Within r2SCAN shifted to the HSE06 gap, PbFCl-type strontium fluorobromide is found to have a zero-frequency electronic refractive index of 1.75, an ε∞ of 3.07, a refractive index n (λ = 589 nm) of 1.78, a long-wavelength birefringence of 0.026, a birefringence at 589 nm of 0.027 and a V-number of 45. Measurements on it find a refractive index of 1.711 (powder, at 589 nm, along c, grain immersion in white light). C16H12Ag2N8 (space group P-1, No. 2) was studied in r2SCAN+rVV10, where its B0 equals 16 GPa. HfTiBiAs (space group P-6m2, No. 187) was studied in r²SCAN, where its imaginary part of the dielectric constant due to interband transitions at 0.5 eV equals 57, its imaginary part of the dielectric constant due to interband transitions at 0.75 eV equals 42, its imaginary part of the dielectric constant due to interband transitions at 1 eV equals 32, its imaginary part of the dielectric constant due to interband transitions at 1.25 eV equals 24, its imaginary part of the dielectric constant due to interband transitions at 1.5 eV equals 19 and its imaginary part of the dielectric constant due to interband transitions at 2 eV equals 18. Within PBEsol, zinc gallium telluride (ZnGa2Te4) (space group P-42m, No. 111) (cell parameters taken from ZnAl2Te4) (remark: doubtful) is found to have a static dielectric constant κ of 14.1.